Values from experiment

YC2 (I4/mmm, 6 atoms per cell, diffraction) | lab-measured | conventional cell volume 82.82 Å³, or 13.80 Å³ per atom